ScH3 (Fm-3m)
functional: r²SCAN
interband ε2 (3 eV): 11
interband ε2 (5 eV): 5.3

monoclinic Eu₂NbO₆Yb (P2₁/c), 151Eu nuclear gamma resonance (NGR) spectrum
functional: r²SCAN
isomer shift against EuF3 (Eu): -9.5 mm/s
quadrupole coupling (Eu): -13.99 mm/s
field gradient Vzz (Eu): -11.1 ×10²¹ V/m²
field gradient's asymmetry (Eu): 0.42

rhombohedral Ba₄Sr (R-3m)
functional: r²SCAN
magnetisation: 0.008 T
spin polarisation at Fermi level: 24 %

trigonal Co₇Ni₂Pd (P3m1)
functional: SevenNet-l3i5 (machine-learned potential)
bulk modulus: 213 GPa

trigonal GaIn₃N₃Sb (P3m1)
functional: r2SCAN+rVV10
volume: 18.4 Å³/atom

monoclinic HgSeTe₄Zn₄ (Cm), (010)-oriented surface, 8.6 Å film
functional: HISS
surface ionization energy: 6.04 eV

KSr2GaO4 (Cmcm)
functional: HSE
theoretical least direct gap: 3.94 eV
theoretical band gap with spin-orbit coupling: 3.86 eV

Sr3GdRhO6 (R-3c), at 600 K
functional: r²SCAN
lattice thermal conductivity: 2.6 W/(m K)
isotopically pure lattice thermal conductivity: 2.6 W/(m K)
lattice thermal conductivity in 100 nm grains: 2.2 W/(m K)
lattice thermal diffusivity: 0.94 mm²/s
isochoric heat capacity: 2.75 MJ/(m³ K)
heat capacity weighted anharmonic linewidth percent of frequency: 4.2

hcp Ru
functional: GGA-PBEsol
bulk modulus: 350 GPa
lab value: bulk modulus = 320.8 GPa (298 K, isothermal)

orthorhombic LaNi₁₀Zr (Pmmm)
functional: r²SCAN
shear modulus: 73.2 GPa
Young's modulus: 192 GPa
Poisson ratio: 0.31
density: 8.54 g/cm³
hydrostatic bulk modulus: 168 GPa
universal anisotropy index: 0.15

tetragonal S₄SnZn₂ (I-42m), free holes
functional: HSE06 + SOC
highest power factor over relaxation time (300 K): 19 ×10¹⁰ W/(m K² s)
highest power factor over relaxation time (600 K): 53 ×10¹⁰ W/(m K² s)
highest power factor over relaxation time (900 K): 80 ×10¹⁰ W/(m K² s)

rhombohedral Se₅Sn₃Te (R3)
functional: r2SCAN+D3(BJ)
hole mass (harmonic mean over directions): 0.712 m_e

tetragonal Fe₂P₂U (P4/nmm)
functional: GGA-PBEsol
density: 10.40 g/cm³
mean distance to the nearest neighbour: 2.348 Å
lattice constant a: 3.863 Å
mean distance from the Fe site to its first shell of neighbours: 2.224 Å

monoclinic AgCa₂Sb₂ (C2/m)
functional: r2SCAN+rVV10
formation energy: -0.82 eV/atom

hexagonal LiSbZn
functional: r²SCAN
nearest neighbours (Zn–Sb): 2.69 Å
nearest neighbours (Li–Zn): 2.82 Å

LaMgAu4Sn2 (R-3m)
functional: r²SCAN
shear modulus: 11.5 GPa
Young's modulus: 32.8 GPa
Poisson ratio: 0.43
density: 11.4 g/cm³
hydrostatic bulk modulus: 78.2 GPa
universal anisotropy index: 12

BaSrTa2O7 (Immm), electrons
functional: r2SCAN + SOC
Seebeck coefficient at 600 K (doping 1e+18 per cm³): -566 μV/K
Seebeck coefficient at 600 K (doping 1e+19 per cm³): -369 μV/K
Seebeck coefficient at 600 K (doping 1e+20 per cm³): -181 μV/K
Seebeck coefficient at 600 K (doping 1e+21 per cm³): -42 μV/K

CeYO2Se (Cm)
functional: r²SCAN
hole mass (along c): 27 m_e

PtV2Te6 (C2/m)
functional: r2SCAN+rVV10
exfoliation energy: 23.7 meV/Å²
exfoliation energy: 101 meV/atom
exfoliation energy without relaxing the layer: 29.8 meV/Å²
layer states at Fermi level: 0.40 per eV per atom
layer work function: 5.07 eV

monoclinic IrS₄ (P2₁/c)
functional: r2SCAN+rVV10
exfoliation energy: 23.6 meV/Å²
exfoliation energy: 71 meV/atom
layer states at Fermi level: 0.43 per eV per atom
layer work function: 5.91 eV
layer thickness between outermost nuclei: 3.54 Å

amorphous IGTO (Sn:In:Ga = 44:39:17)
functional: r²SCAN
remark: a learned potential made the glass
static dielectric constant: 13.616

tetragonal PtRu₃V₂ (I4₁/amd)
functional: r²SCAN
electrons per atom (filled shells, V 3d): 3.8
band centre from the Fermi level (filled shells, V 3d): -2.06 eV
electrons per atom (filled shells, Ru 4d): 7.3
band centre from the Fermi level (filled shells, Ru 4d): -2.82 eV
electrons per atom (filled shells, Pt 5d): 8.8
band centre from the Fermi level (filled shells, Pt 5d): -4.50 eV

Ti3Ir4In (P4/mmm), Hg substituting for In, 1 in 4
functional: r²SCAN
density of states within about 0.4 eV of the Fermi level: 0.564 states/eV per atom

orthorhombic Ca₆SnZn₅ (Immm)
functional: r²SCAN
plasma frequency: 4.58 eV
rms Fermi velocity: 6.19 ×10⁵ m/s
resistivity times mean free path: 15.6 ×10⁻¹⁶ Ω m²
lowest plasma frequency: 3.66 eV
highest plasma frequency: 5.13 eV
resistivity times mean free path along best axis: 13.2 ×10⁻¹⁶ Ω m²

monoclinic C₁₁H₁₀CrO₃ (P2₁/m)
functional: r2SCAN+rVV10
distance to the next valence band: 0.00 eV

hexagonal Ni₃Sn
functional: optB88-vdW
density of states within about 0.2 eV of the Fermi level: 0.612 states/eV per atom

tetragonal CdCu₂Sc₃ (P4/mmm)
functional: r²SCAN
interband ε2 (0.5 eV): 48
interband ε2 (0.75 eV): 20
interband ε2 (1 eV): 11
interband ε2 (1.25 eV): 9.4
interband ε2 (1.5 eV): 11
interband ε2 (2 eV): 9.4

rutile O₂W (P4₂/mnm), at 3 GPa
functional: SCAN
volume: 10.8 Å³/atom
lab value: O2W (P21/c) at ambient pressure: volume = 11.09 Å³/atom (diffraction)

BaLa2Cu2O6 (I4/mmm)
functional: r2SCAN+U
volume: 14.1 Å³/atom

rhombohedral B₉MgN (R-3m), electron transport
functional: r2SCAN + SOC
Seebeck coefficient at 900 K (doping 1e+18 per cm³): -647 μV/K
Seebeck coefficient at 900 K (doping 1e+19 per cm³): -450 μV/K
Seebeck coefficient at 900 K (doping 1e+20 per cm³): -259 μV/K
Seebeck coefficient at 900 K (doping 1e+21 per cm³): -110 μV/K

orthorhombic BaInMg₄ (Cmcm)
functional: r²SCAN
field gradient Vzz (Ba): 5.64 ×10²¹ V/m²
field gradient's asymmetry (Ba): 0.59
quadrupole coupling size (Ba): 32.2 MHz
highest NQR line (Ba): 17.0 MHz
field gradient Vzz (In): 3.46 ×10²¹ V/m²
field gradient's asymmetry (In): 0.35

tetragonal BaZrN₂(001)/tetragonal ZrO₂(001)
functional: r2SCAN+rVV10 with HSE06 band edges
valence offset (film less substrate): 4.82 eV
conduction offset (film less substrate): 1.11 eV